Calculated properties

Compound	Space group	System	Method	Remark	Result	experimental value
magnesium manganese germanide MgMnGe	P4/nmm, no. 129	-	r²SCAN	-	volume 17.5 Å³/atom	volume 17.14 Å³/atom (diffraction)
F1 H1 I1 K1	Cm, no. 8	-	r2SCAN + spin-orbit coupling	-	r2SCAN gap with the coupling 4.58 eV	-
UPd2Al3 intermetallic	P6/mmm, no. 191	(11-20)-oriented surface	r²SCAN	-	surface energy 1.65 J/m2	-
F3 O1 Sb1	P2_12_12_1, no. 19	-	r²SCAN	-	electron density of states mass 0.54 m_e; effective density of conduction states at 300 K 1e+19 per cm³; distance to the next conduction band 1.89 eV; hole mass 12 m_e; hole density of states mass 16 m_e; effective density of valence states at 300 K 1.7e+21 per cm³	-
Ca2PdPt4Ga3 intermetallic	P-4m2, no. 115	-	r²SCAN	-	states at the Fermi level per eV per atom of its element (Ca 3d) 0.32; states at the Fermi level per eV per atom of its element (Pd 4d) 0.48; states at the Fermi level per eV per atom of its element (Pt 5d) 0.27; states at the Fermi level per eV per atom of its element (Ga 4s) 0.12; states at the Fermi level per eV per atom of its element (Ga 4p) 0.45	-
VCu2Au3	P4/mmm	-	r²SCAN	-	mean Bader basin volume (V) 11.0 Å³; mean Bader basin volume (Cu) 11.0 Å³; mean Bader basin volume (Au) 19.1 Å³	-
lithium yttrium scandium sulfide Li2YScS4	P2/m, no. 10	-	r²SCAN	-	hole mass (normal to the bc plane) 0.49 m_e; hole mass (along c) 1.9 m_e; hole mass (along b) 1.9 m_e	-
As2 C2 Hf3 Nb1	P3m1, no. 156	-	r²SCAN	-	elastic constant (C11) 303 GPa; elastic constant (C12) 108 GPa; elastic constant (C13) 136 GPa; elastic constant (C33) 350 GPa; elastic constant (C44) 165 GPa; elastic constant (C14) -1.6 GPa	-
calcium magnesium oxide Ca2MgO3	P-3m1, no. 164	-	rigid-ion Morse (force field)	without LO-TO splitting	highest zone-center phonon frequency 626 cm-1	-
silver copper fluoride Ag3CuF8	C222, no. 21	-	r2SCAN+U	-	electrons per atom (filled shells, Ag 4d) 9.3; band centre from the valence band top (filled shells, Ag 4d) -2.48 eV; electrons per atom (filled shells, Cu 3d) 9.1; band centre from the valence band top (filled shells, Cu 3d) -3.04 eV; electrons per atom (filled shells, F 2p) 5.6; band centre from the valence band top (filled shells, F 2p) -3.28 eV	-
molybdenum nickel nitride Mo3Ni2N	P4_132, no. 213	-	r²SCAN	-	elastic constant (C11) 464 GPa; elastic constant (C12) 210 GPa; elastic constant (C44) 172 GPa	-
Mg3RuPd2InPb2	Amm2	-	PBEsol	-	bulk modulus 89 GPa	-
YSc2In2N5	Cm	+4.5% biaxial strain in the (001) plane, other dimensions held	PBEsol	-	energy relative to the unstrained cell 61.21 meV/atom; mean in-plane stress, positive in tension 15.62 GPa	-
Ca2HfH8	Imm2	-	r²SCAN	-	distance to the next valence band 0.01 eV	-
Sc2Sn3Bi intermetallic	I4_1/amd, no. 141	neutral Bi on the Sc site, supercell of 24 atoms	r²SCAN	-	mean outward shift of the defect site's first shell of neighbours 0.071 Å; largest shift of a host atom 0.260 Å	-
magnesium niobium nitride Mg2NbN3	C2/c, no. 15	-	AFQMC on cohesion (against r2SCAN)	-	correction by AFQMC to the cohesive energy 0.06 eV per atom	-
MnRhPtIn intermetallic	I-4m2, no. 119	-	r²SCAN	-	mean Bader basin volume (Mn) 10.8 Å³; mean Bader basin volume (Rh) 17.5 Å³; mean Bader basin volume (Pt) 20.2 Å³; mean Bader basin volume (In) 14.2 Å³	-
trigonal indium sulfide	-	-	r²SCAN	-	r2SCAN gap without the coupling 0.96 eV	In2S3 (γ, P-3m1): optical gap 1.44 eV (300 K, Sb-doped, absorption)
Rh3Zn2Ga intermetallic	P4/mmm, no. 123	-	r²SCAN	-	quadrupole coupling size (Ga) 3.96 MHz; highest NQR line (Ga) 1.98 MHz	-
strontium scandium gallium sulfide Sr2ScGaS5	Cmc2_1, no. 36	Sr on the Sc site	r2SCAN with HSE06 band edges	further charges may be stable	transition level above valence band (0/-1) 0.55 eV; transition level below conduction band (0/-1) 2.38 eV	-
Bi1 F1 Mg1 O2	P4mm, no. 99	-	r2SCAN+rVV10	without LO-TO splitting	highest zone-center phonon frequency 593 cm-1	-
FeP2TeO8	P-1	-	r2SCAN+U	-	elastic constant (C45) -4.5 GPa; elastic constant (C46) -3.1 GPa; elastic constant (C56) -1.5 GPa	-
Ge1 S4 Sr2	P2_1/m, no. 11	-	r2SCAN+rVV10	-	energy above hull 0.0 meV/atom; cohesive energy 4.55 eV/atom; density 3.59 g/cm³	density 3.51 g/cm³ (monoclinic)
barium manganese arsenide	I4/mmm, no. 139	-	r2SCAN0	-	formation energy -1.12 eV/atom	-
cubic SrO(100) with a D022 NbGa3(112) overlayer	-	-	r2SCAN+rVV10 with HSE06 band edges	this method failed a lab check: a barrier's change between two metals on one substrate	electron barrier 0.954 eV; hole barrier 3.82 eV	-
SrMg5 intermetallic	P6/mmm, no. 191	-	vdW-DF3-opt2	-	volume 27.5 Å³/atom	-
Cd4 Ge3 Si1 Sr4	I4mm, no. 107	-	PBEsol	without LO-TO splitting	highest zone-center phonon frequency 213 cm-1	-
gadolinium scandium sulfide GdScS3	Pnma, no. 62	-	LAK	in its own antiferromagnetic order	net magnetic moment 0.00 μB/atom	-
lanthanum yttrium oxide La3Y5O12	P1, no. 1	-	r²SCAN	signs depend on the cell's orientation	Pockels coefficient (r11) 0.40 pm/V; Pockels coefficient (r43) -0.32 pm/V; Pockels coefficient (r22) 0.31 pm/V; Pockels coefficient (r32) -0.22 pm/V; Pockels coefficient (r13) 0.18 pm/V; Pockels coefficient (r53) -0.18 pm/V	-
copper(I) tetrabromoaluminate	P-42c, no. 112	Cu vacancy	r2SCAN+rVV10 with HSE06 band edges	further charges may be stable	emission width at 300 K (electron capture at charge 0) 0.31 eV	-
BaAuZnGa2	I-4m2	(100) surface, 6.9 Å film	PBEsol+D3(BJ)	-	density of states within about 0.2 eV of the Fermi level 0.625 states/eV per atom	-
CuSc5Se8	F-43m	-	r²SCAN	signs depend on the cell's orientation	piezoelectric strain coefficient (d14) 1.1 pC/N	-